Calculated properties

compound & symmetry & system & theory & mean atomic volume [Å^3/atom] & experiment \\
\hline
A15 V$_3$Si & - & -2% uniaxial strain along [110] & r2SCAN+D3(BJ)-ATM & 12.6 & unstrained V3Si (Pm-3n): volume 13.30 Å³/atom (diffraction) \\
orthorhombic MnInMoO$_4$ (manganese indium molybdenum oxide) & Imma, no. 74 & - & r2SCAN+U & 12.9 & - \\